{"formula": "AlYbPO", "sg": "Pmc2₁", "xc": "DFT (r2SCAN)", "energy above hull [meV/atom]": 125, "cohesive energy [eV/atom]": 4.99, "density [g/cm³]": 5.51, "formation energy with spin-orbit coupling [eV/atom]": -2.015}
{"formula": "C₁₀H₆Cl₂N₂O₂", "sg": "P2₁/c", "xc": "r2SCAN+rVV10", "energy of formation [eV/atom]": -0.17}
{"formula": "Pt₃PdGe₄", "sg": "Pm", "xc": "DFT-PBEsol", "bulk modulus [GPa]": 161}
{"formula": "Nb₃TaSr₄O₁₄", "sg": "Amm2", "xc": "SevenNet-l3i5 (machine-learned potential)", "volume [Å³/atom]": 14.6}
{"formula": "CaMgNi", "sg": "Pnma", "xc": "DFT (r2SCAN)", "states at the Fermi level per eV per atom of its element (Ca 3d)": 0.30, "states at the Fermi level per eV per atom of its element (Ni 3d)": 0.35}
{"formula": "InYBa", "sg": "P4/nmm", "xc": "DFT (r2SCAN)", "interband ε2 (0.5 eV)": 19, "interband ε2 (0.75 eV)": 19, "interband ε2 (1 eV)": 22, "interband ε2 (1.25 eV)": 18, "interband ε2 (1.5 eV)": 15, "interband ε2 (2 eV)": 16}
{"formula": "U₂CeO₆", "sg": "Immm", "xc": "r2SCAN+U", "theoretical whole band gap of the insulating spin [eV]": 3.59}
{"formula": "AgIr₃La₂Ge₄", "sg": "P4̄m2", "xc": "DFT (r2SCAN)", "bulk modulus [GPa]": 141}
{"formula": "sulvanite-type VCu₃Te₄", "xc": "r2SCAN+rVV10 and r2SCAN", "elastic constant (C11) [GPa]": 65.1, "elastic constant (C12) [GPa]": 23.0, "elastic constant (C44) [GPa]": 22.9}
{"formula": "Bi₃Np", "sg": "Pm3̄m", "xc": "DFT (r2SCAN)", "width of the hyperbolic range of photon energy [eV]": 0.00, "chroma C*": 2, "lightness L*": 85, "redness a*": -1, "yellowness b*": 2, "least plasma energy over polarisations [eV]": 5.59}
{"formula": "BaZn2B2O6", "sg": "P-1", "xc": "DFT (r2SCAN)", "lattice constant a [Å]": 4.967, "lattice constant b [Å]": 5.142, "lattice constant c [Å]": 6.896}
{"formula": "Mn5Si3-type Zr₅Si₃", "xc": "DFT (r2SCAN)", "shear modulus [GPa]": 88.4, "Young's modulus [GPa]": 217, "Poisson ratio": 0.23, "density [g/cm³]": 5.82, "hydrostatic bulk modulus [GPa]": 132, "universal anisotropy index": 0.05, "observed": "Young's modulus 220 GPa, density 5.88 g/cm³ (hexagonal, theoretical density)"}
{"formula": "Ga₄YCa₂", "sg": "Immm", "xc": "DFT (r2SCAN)", "permittivity at 633 nm (ε1)": 1.6, "permittivity at 633 nm (ε2)": 21}
{"formula": "La2MnCuN", "sg": "P4/mmm", "xc": "DFT (r2SCAN)", "largest spin moment within a sphere [μB]": 2.81}
{"formula": "CdLiCsTe₂", "sg": "Cccm", "xc": "r2SCAN+rVV10", "volume [Å³/atom]": 33.6}
{"formula": "ferroelectric NaNO₂", "xc": "HSE06+D3", "theoretical band gap [eV]": 4.46, "observed": "optical gap 3.14 eV (293.15 K, optical absorption edge)"}
{"formula": "Pd₈PtBa₃", "sg": "R3̄m", "xc": "PET-OMAD-S (machine-learned potential)", "volume [Å³/atom]": 19.7}
{"formula": "ZnYPO", "sg": "R3̄m", "case": "conduction-band electrons", "xc": "HSE06+SOC", "Seebeck coefficient at 600 K (doping 1e+18 per cm³) [μV/K]": -686, "Seebeck coefficient at 600 K (doping 1e+19 per cm³) [μV/K]": -488, "Seebeck coefficient at 600 K (doping 1e+20 per cm³) [μV/K]": -295, "Seebeck coefficient at 600 K (doping 1e+21 per cm³) [μV/K]": -119}
{"formula": "PrBr₃", "sg": "P6₃/m", "xc": "r2SCAN and r2SCAN+rVV10", "highest polar longitudinal frequency [cm-1]": 190}
{"formula": "Ga₂CuPt₄La", "sg": "C2/m", "xc": "DFT (r2SCAN)", "volume [Å³/atom]": 17.5}
{"formula": "Ga₄B₆O₁₅", "sg": "R3", "xc": "DFT (r2SCAN)", "isochoric specific heat at 298 K [J/(g K)]": 0.623}
{"formula": "VMg₂O₄", "sg": "I4₁/amd", "xc": "r2SCAN+U", "bulk over shear modulus": 3.16, "longitudinal sound speed [km/s]": 8.00, "transverse sound speed [km/s]": 3.78, "mean sound speed [km/s]": 4.25, "Debye temperature [K]": 581, "minimum lattice thermal conductivity [W/(m K)]": 1.8}
{"formula": "Tb₄Sb₃", "sg": "I4̄3d", "xc": "r2SCAN+rVV10", "remark": "4f levels left out", "theoretical band gap [eV]": 0.00}
{"formula": "Li₂GeMoN₄", "sg": "I4̄", "case": "+2% biaxial (001) strain at constant perpendicular cell length", "xc": "hybrid DFT (HSE06)", "lowest optical phonon at the zone centre (negative if imaginary) [cm⁻¹]": 246.8}